Measured properties

- Ta4GaTe4Se4 (F-43m, Z = 4, 295 K, diffraction): cell volume (measured) 1280 Å³
- PrNi2Ge2 (CeAl2Ga2 type, I4/mmm, 10 atoms per cell): cell volume (measured) 168 Å³
- UB2 (AlB2 type, P6/mmm, Z = 1): cell volume (measured) 34 Å³
- HfAl (Cmcm, 8 atoms per cell): cell volume (measured) 151 Å³
- TcH4NO4 (I41/a, 40 atoms per cell, diffraction): cell volume (measured) 442 Å³
- ZrCr2 (C14, P63/mmc, 12 atoms per cell): cell volume (measured) 187 Å³
- Ba3CoSb2O9 (P63/mmc, Z = 2, diffraction): cell volume (measured) 429 Å³
- Sr5Ta4O15 (Ba5Ta4O15 type, P-3m1, Z = 1): cell volume (measured) 318 Å³
- CoTa2O6 (trirutile, P42/mnm, 18 atoms per cell): cell volume (measured) 206 Å³
- SrCu2GeSe4 (Ama2, 32 atoms per cell, single crystal, single-crystal X-ray diffraction): cell volume (measured) 759 Å³
- Sr2ZnWO6 (Fm-3m, 40 atoms per cell, diffraction): cell volume (measured) 504 Å³
- Cu6As4S9 (P1, 38 atoms per cell, diffraction): cell volume (measured) 730 Å³